With r²SCAN+rVV10, we obtain for Cr(110)/AlInP2(100) [zincblende (110)] a shortest interatomic distance across the interface of 2.38 Å and a dipole-induced potential shift at the interface of 0.77 eV.
Calculations on tetragonal LaSb2O4I (P4/mmm) with r²SCANh yield a computed energy gap of 1.31 eV.
With HSE12s+SOC, we obtain for orthorhombic Y3Sb2Se (Immm) a computed energy gap of 0.00 eV.
With r²SCAN, we obtain for tetragonal La2Ni4P3 (I-4m2) a n(P 3p) per atom summed over filled states of 3.8 and a DOS-weighted average of E − E_F over occupied P 3p states of -4.26 eV.
With r²SCAN+rVV10, we obtain for tetragonal SrCoGe (P4/nmm) a volume of 24.0 A^3/atom.
Calculations on a Pb-on-Bi substitution (Pb_{Bi}) in orthorhombic Ag2BiSbSe4 (Imma) (at the allowed chemical potentials that minimize its formation energy) with r²SCAN with HSE06 band edges yield a formation energy with the Fermi level at midgap of -0.17 eV.
Calculations on La4PS3 (Pm-3m) with r²SCAN+rVV10 yield an electric field gradient V_zz at P of 0.00 ×10²¹ V/m², an electric field gradient V_zz at S of 0.56 ×10²¹ V/m², an EFG asymmetry parameter η at the S site of 0.00, a magnitude of e²qQ/h at the S site of 0.943 MHz and a position of the highest-frequency peak in the sulfur NQR spectrum of 0.472 MHz.
Calculations on orthorhombic Sr3Ga8Al3 (Immm) with r²SCAN yield an unscreened Drude ħω_p of 4.40 eV, a minimum unscreened ħω_p over polarizations of 3.51 eV, a lowest-energy plasmon of 13.10 eV, a quasi-static Q_LSPR (−ε_1/ε_2) at 633 nm of 0.14, an α_s (opaque sample) of 33 % and a visible light transmittance of a 10 nm film of 14 %.
With r²SCAN, we obtain for rhombohedral ScZrAs2 (R-3m) a DOS-weighted average of E − E_F over occupied As 4p states of -3.62 eV.
Calculations on a C–Hf defect pair (C_{O}–Hf_{Si}) in α-quartz silica (P3_221) with HSE06 yield a pairing energy (positive = bound) for Fermi energy at mid-gap of -0.50 eV and a pairing energy (positive = bound) for neutral defects of -0.50 eV.
Calculations on BiCdO2Br (I4mm) with r²SCAN+D4 yield a magnetic moment per atom of 0.00 Bohr magnetons per atom.
Calculations on hexagonal LaNi3Au2 (P6/mmm) with r²SCAN yield a volume of 16.9 A^3/atom.
Calculations on trigonal NbCo2NiSi5 (P3m1) (+1% uniaxial strain parallel to [1-100]) with PET-MAD-S 1.6 (machine-learned potential) yield a volume of 13.5 A^3/atom.
Calculations on trigonal CsGeSb (P3m1) with PET-MAD-S 1.6+D3(BJ) (machine-learned potential) yield a bulk modulus of 25 GPa.
With r²SCAN+rVV10, we obtain for K2MoS4 (Pnma) a S a-axis RMS displacement at 298 K of 0.159 Å, a root-mean-square displacement of sulfur atoms along b at 298 K of 0.177 Å and an rms thermal displacement of S atoms parallel to c at 298 K of 0.181 Å.
With r²SCAN, we obtain for tetragonal AuBe8Ge7As16 (I-4) a magnetic moment per atom of 0.00 Bohr magnetons per atom.
Calculations on tetragonal Os8AlGa (P4/m) (SL with (m, n) = (1, 1)) with PBEsol yield an E_f of 0.17 eV per atom.
Calculations on SnNTe (P21/c) with r²SCAN+rVV10 shifted to the HSE06 gap yield a refractive index along the c axis at 589 nm of 2.32, an index of refraction along b at a wavelength of 589 nm of 2.32 and a refractive index at 589 nm normal to the bc plane of 3.41.
With r²SCAN+rVV10 with HSE06 band edges, we obtain for Cu2WS4 on GaS a band offset CBM(Cu2WS4) − CBM(GaS) of -0.315 eV.
As measured, LaNiGa (P21/c) has a volume of 20.64 Å³/atom (diffraction). Calculations on orthorhombic LaNiGa (Pnma) with r²SCAN yield a volume of 19.6 A^3/atom.
Calculations on triclinic C8H24N6NiO4 (P-1) with HSE06 yield a computed smallest valence-to-conduction band separation at the same k-point of 3.70 eV.
With r²SCAN, we obtain for Cu2Mg3(AsO4)3 (C2/c) a conduction-band density-of-states effective mass of 15 mₑ, an effective density of states in the conduction band at 300 K of 1.5e+21 per cm³, an energy of the next same-spin conduction band above the lowest conduction band of 1.42 eV, an effective mass of a hole (m*_h) of 3.5 mₑ, a hole DOS effective mass of 7.7 mₑ and an effective density of states for holes at T = 300 K of 5.3e+20 per cm³.
With r²SCAN+rVV10, we obtain for triclinic C20H14N2 (P-1) a bulk modulus of 13 GPa.
With HSE06, we obtain for monoclinic CdBe2Se2S (Cc) (remark: doubtful) an effective mass of electrons of 0.25 mₑ.